DFT results

crystal  space group  system  functional  remark  result  measured
cubic Laves phase ZrZn2  -  -  DFT-r2SCAN  doubtful  mean free path of electrons at 300 K 1.465 nm  -
CuC4N3  C2/m, No. 12  -  r²SCAN+rVV10  -  net spin moment 0.00 Bohr magnetons per atom  -
Zn(BH4)2  I4122, No. 98  -  the Bethe-Salpeter equation (on r²SCAN's bands, from G0W0's gap)  -  computed energy of the lowest optically active exciton (with Eg from G0W0) 7.04 eV  -
MgZnAl4O8  F-43m, No. 216  -  DFT-PBEsol  -  average electronic part of the relative permittivity 3.272; lattice thermal conductivity (κxx + κyy + κzz)/3 at 300 K 26.43 W m⁻¹ K⁻¹; mean phonon thermal conductivity κph at 300 K, excluding phonon-isotope scattering 27.25 W m⁻¹ K⁻¹; n_avg (long-wavelength limit, mean over directions) 1.809; birefringence (ne − no) 0.000  -
zircon-type tantalum orthoborate  -  temperature: 300  Boltzmann equation in r²SCAN  -  isotropic average of the lattice thermal conductivity at 300 K at the r2SCAN level 46.1 W m⁻¹ K⁻¹; lattice thermal conductivity along the least conductive direction at 300 K (BTE, r2SCAN) 43.19 W m⁻¹ K⁻¹; ratio of κL in the most conductive direction to that in the least conductive at 300 K (Boltzmann transport, r²SCAN) 1.20; ⟨Γ/ω⟩ (phonon BTE, r2SCAN, 300 K) 0.6 %; proportion of κL due to wave-like phonon tunnelling at 300 K (Boltzmann equation, r2SCAN) 1 %  -
delafossite copper indium oxide  R-3m, No. 166  -  DFT (LDA)  -  cell volume per atom 13.3 Å³ per atom  volume = 13.60 Å³/atom (diffraction)
Li4Pt5O12  P2/m  -  DFT-r2SCAN  -  E_f -1.06 eV/atom  -
MgNiSi  Imma, No. 74  non-spin-polarized  DFT-r2SCAN  -  calculated density 4.61 g/cm^3; cohesion energy 4.07 eV/atom; electronic density of states at the Fermi level N(EF) 0.17 per eV per atom  -
Zr(CN2)2  C2/m, No. 12  -  r²SCAN+rVV10  -  static k value 17.8  -
NaYF2I2  R3m, No. 160  -  SevenNet-l3i5+D3(BJ) (machine-learned potential)  -  cell volume per atom 25.4 Å³ per atom  -
stannite copper manganese tin sulfide  I-42m, No. 121  -  DFT-r2SCAN  -  calculated density 4.38 g/cm^3; formation energy ΔEcp relative to the most competing phases 7 meV/atom; cohesion energy 3.87 eV/atom  density = 4.32 g/cm³ (tetragonal, X-ray density)
zinc blende gallium monoarsenide  -  (111) in-plane biaxial strain of +1.5%  PET-OMat-S (machine-learned potential)  -  lattice thermal conductivity (κxx + κyy + κzz)/3 at 300 K 27.14 W m⁻¹ K⁻¹; lattice thermal conductivity κ⊥ (normal to c) at 300 K 26.77 W m⁻¹ K⁻¹; lattice thermal conductivity κL along c at 300 K 27.86 W m⁻¹ K⁻¹; mean phonon thermal conductivity κph at 300 K, excluding phonon-isotope scattering 27.68 W m⁻¹ K⁻¹  unstrained GaAs (F-43m): thermal conductivity = 0.46 W/(cm K) (300 K); unstrained GaAs (zincblende, F-43m): thermal conductivity = 0.45 W/(cm K) (300 K)